Benchmark for hcp Tm (P63/mmc)

Lattice constant a: calculated: vdW-DF2 3.603 Å; AM05 3.508 Å; r2SCAN0 3.543 Å; GGA-PBE 3.561 Å; LAK 3.574 Å; B3LYP 3.576 Å; OFR2 3.525 Å; GGA-PBEsol 3.499 Å; LDA 3.41 Å; rev-vdW-DF2 3.517 Å; r2SCAN+D4 3.52 Å; rVV10 3.557 Å; r²SCAN 3.526 Å; HSE 3.551 Å | measured: 3.538 Å (hcp); 3.53 Å (hcp); 3.523 Å (hcp, X-ray diffraction)
Net moment: calculated: LDA 1.131 μB/atom; GGA-PBE 1.139 μB/atom; r²SCAN 1.161 μB/atom; GGA-PBEsol 1.084 μB/atom | measured: 7 μB (saturation moment per atom, extrapolated to 0 K); 7.14 μB (saturation moment per atom)
Lattice constant c: calculated: revTPSS 5.457 Å; GGA-PBE 5.528 Å; r²SCAN 5.663 Å; MS2 5.436 Å; LAK 5.778 Å; GGA-PBEsol 5.421 Å; revPBE+D3 5.456 Å; LDA 5.321 Å; HSE 5.715 Å; PBE+D3 5.452 Å; B3LYP 5.641 Å; vdW-DF-cx 5.435 Å; BEEF-vdW 5.526 Å; RPBE 5.615 Å | measured: 5.555 Å (hcp); 5.55 Å (hcp, 298 K); 5.58 Å (hcp); 5.575 Å (hexagonal)
C11: calculated: GGA-PBEsol 92.5 GPa; GGA-PBE 87 GPa; OFR2 94.2 GPa; MS2 93.4 GPa; BLYP 80.5 GPa; revPBE 83.2 GPa; r2SCAN+D4 94.5 GPa; LAK 95.3 GPa; r²SCAN 93.7 GPa; AM05 91.6 GPa; LDA 88.9 GPa; BEEF-vdW 90.1 GPa; B3LYP 89.9 GPa; vdW-DF2 83.4 GPa | measured: 92.5 GPa (ultrasonic velocities at room temperature)
Volume: calculated: PBE+D3 29.14 Å³/atom; HSE 31.21 Å³/atom; r2SCAN+rVV10 30.25 Å³/atom; revTPSS 29.15 Å³/atom; optB88-vdW 29.43 Å³/atom; rev-vdW-DF2 29.24 Å³/atom; GGA-PBEsol 28.73 Å³/atom; GGA-PBE 30.35 Å³/atom; LDA 27.16 Å³/atom; rVV10 30.33 Å³/atom; CHGNet 0.3.0 (machine-learned potential) 30.12 Å³/atom; OFR2 29.39 Å³/atom; r²SCAN 30.57 Å³/atom; vdW-DF3-opt2 29.03 Å³/atom | measured: 30.10 Å³/atom (diffraction)
Shear modulus: calculated: OFR2 32.9 GPa; revPBE 29.4 GPa; vdW-DF-cx 32.6 GPa; optB86b-vdW 32 GPa; rev-vdW-DF2 31.8 GPa; AM05 32.7 GPa; LDA 32.2 GPa; revPBE+D3 33.3 GPa; BLYP 28.2 GPa; GGA-PBE 30.7 GPa; GGA-PBEsol 32.9 GPa; r²SCAN 33 GPa; vdW-DF2 28.3 GPa; r2SCAN+D4 33.4 GPa | measured: 30.4 GPa (hcp, 300 K); 29.1 GPa (hcp)